scotlandite (PbSO$_{3}$), electron carriers; r2SCAN + SOC; peak thermoelectric power factor per relaxation time at room temperature: 12 ×10¹⁰ W/(m K² s); peak thermoelectric power factor per relaxation time at 600 K: 27 ×10¹⁰ W/(m K² s); peak thermoelectric power factor per relaxation time at 900 K: 36 ×10¹⁰ W/(m K² s)
zircon-type ZrSiO$_{4}$; r2SCAN meta-GGA; volume: 11 A^3/atom [expt.: volume 10.99 Å³/atom (diffraction)]
PoO$_{2}$ in Fm$\bar{3}$m, cubic, native oxygen interstitial, defect formation energy minimized over growth conditions; r2SCAN with HSE06 band edges (remark: further charges may be stable); energy of formation for net charge 0 with the electron chemical potential at the VBM: 2.47 eV; energy of formation for net charge -1 with the electron chemical potential at the VBM: 3.55 eV; energy of formation for net charge -2 with the electron chemical potential at the VBM: 3.89 eV
Hg3S2ICl in C2/m; r2SCAN+rVV10; 5d-projected electron count per Hg site in the occupied bands: 9.9; occupied Hg 5d band center relative to the valence band maximum: -6.18 eV; 3p-projected electron count per S site in the occupied bands: 4.7; occupied S 3p band center relative to the valence band maximum: -2.70 eV; 5p-projected electron count per I site in the occupied bands: 5.6; occupied I 5p band center relative to the valence band maximum: -1.22 eV
RbVBr$_{3}$ in P6$_{3}$cm, hexagonal; r2SCAN+U+rVV10; 4p-projected electron count per Rb site in the occupied bands: 6.0; occupied Rb 4p band center relative to the valence band maximum: -10.80 eV; 3d-projected electron count per V site in the occupied bands: 3.7; occupied V 3d band center relative to the valence band maximum: -0.91 eV; 4p-projected electron count per Br site in the occupied bands: 5.6; occupied Br 4p band center relative to the valence band maximum: -2.96 eV
tetragonal Ba$_{3}$SiO$_{5}$ (110) grown on orthorhombic OsP$_{2}$ (001); r2SCAN+rVV10 with HSE06 band edges; VBO (film relative to the substrate): -2.18 eV; CBO (film relative to the substrate): 1.38 eV
ScTiCu$_{4}$ in P4/mmm, tetragonal; r2SCAN meta-GGA; DOS at the Fermi level: 0.26 per eV per atom
In$_{3}$GaPAs$_{3}$(11$\bar{2}$0) in P3m1, trigonal, d$_{slab}$ = 10.5 Å; r2SCAN meta-GGA; specific surface energy: 0.5 J m⁻²
Rb$_{2}$NaPuOF$_{5}$ in I4mm, tetragonal; r2SCAN+U; ΔE$_{hull}$: 69 meV/atom; density: 5.11 g/cm3
hollandite KV$_{4}$O$_{8}$(110), terminated by half a plane of K over O; r2SCAN meta-GGA; perpendicular relaxation of the outermost potassium atoms away from the slab's central plane: -0.33 Å
Li2BeH4 in P21/c; r2SCAN meta-GGA; DOS effective mass m$_{d}$* of the conduction band: 0.73 mₑ; 300 K effective density of conduction-band states N$_{C}$: 1.6e+19 cm^-3; energy separation to the next conduction band: 0.64 eV; hole eff. mass: 1.6 mₑ; m$_{dh}$*: 2.3 mₑ; effective valence band density of states (300 K): 8.9e+19 cm^-3
ZnF$_{2}$ in I$\bar{4}$2d, tetragonal; a hybrid's calculation of manganese's light (HSE06 ΔSCF on r2SCAN+U's structure, scaled to measurement); emission energy E$_{em}$ of Mn²⁺: 2.35 eV
K2CdNiF6 in Fm-3m; r2SCAN+U; 3p-projected electron count per K site in the occupied bands: 6.0; occupied K 3p band center relative to the valence band maximum: -11.46 eV; 4d-projected electron count per Cd site in the occupied bands: 9.9; occupied Cd 4d band center relative to the valence band maximum: -5.95 eV; 3d-projected electron count per Ni site in the occupied bands: 8.1; occupied Ni 3d band center relative to the valence band maximum: -1.75 eV
ScBiS$_{3}$ in R3c, rhombohedral, (0001) in-plane biaxial strain of -1%; HSE06 hybrid DFT; electron effective mass m*: 0.64 mₑ
Tl2AgBaBr5 in Cmc21; r2SCAN+rVV10; occupied Ba 5p band center relative to the valence band maximum: -11.92 eV; 4p-projected electron count per Br site in the occupied bands: 5.5; occupied Br 4p band center relative to the valence band maximum: -1.85 eV
CaBiS$_{2}$F(112) in P4/nmm, tetragonal, terminated by CaS over Bi; r2SCAN+rVV10; specific surface energy: 0.6 J m⁻²
CsDyCdSe$_{3}$ in Cmcm, orthorhombic, T/K = 600; r2SCAN+rVV10; cutoff frequency for 50% of the phonon heat transport: 35 cm-1; cutoff frequency for 90% of the phonon heat transport: 104 cm-1
monoclinic C5H3AgN6 in No. 14; r2SCAN+rVV10 shifted to the HSE06 gap; energy at which direct absorption first reaches 1 per micrometre: 3.03 eV; theoretical offset of the absorption onset above the band gap: 0.47 eV; energy at which direct absorption first reaches 10 per micrometre: 3.06 eV; α$_{dir}$(589 nm): 0.00 per μm; maximum theoretical PV efficiency for a 0.5-micrometer-thick absorber (direct absorption only): 3.4 %
K5NaO2Cl2 in Amm2; r2SCAN+rVV10; b-axis electron effective mass: 0.43 mₑ; electron m* (∥ a): 0.44 mₑ; electron mass parallel to the c-axis: 0.45 mₑ
ScPd$_{8}$Sb$_{2}$ in C2/m, monoclinic; r2SCAN meta-GGA; partial DOS of Sc 3d states at E$_{F}$ per eV and Sc atom: 0.35; partial DOS of Pd 4d states at E$_{F}$ per eV and Pd atom: 0.23; partial DOS of Sb 5s states at E$_{F}$ per eV and Sb atom: 0.053; partial DOS of Sb 5p states at E$_{F}$ per eV and Sb atom: 0.44
Rb3LaNp2Te6 in C2/m; r2SCAN+rVV10; ΔE$_{hull}$: 1 meV/atom; cohesive energy of the solid: 4.17 eV/atom; density: 5.75 g/cm3
MnHfSe$_{4}$ in P2/m, monoclinic; r2SCAN+rVV10; mean Bader charge on manganese atoms: 1.16 e; mean Bader charge on hafnium atoms: 2.07 e; mean Bader charge on selenium atoms: -0.81 e
Ba$_{3}$Pt$_{2}$Au in Cmmm, orthorhombic; r2SCAN meta-GGA; unscreened Drude plasma frequency ħω_p: 3.87 eV; lowest principal unscreened plasma frequency: 3.45 eV; lowest bulk plasmon energy: 9.01 eV; solar-weighted absorptance of an optically thick sample: 56 %; visible light transmission (VLT) through a 10 nm film: 27 %; bandwidth of hyperbolic dispersion: 0.00 eV
sellaite (MgF$_{2}$), sulfur atom occupying a fluorine lattice site; r2SCAN with HSE06 band edges (remark: further charges may be stable); number of unpaired electrons (q = +3): 0.00; number of unpaired electrons (q = +1): 2; number of unpaired electrons (q = 0): 1; number of unpaired electrons (q = -1): 0.00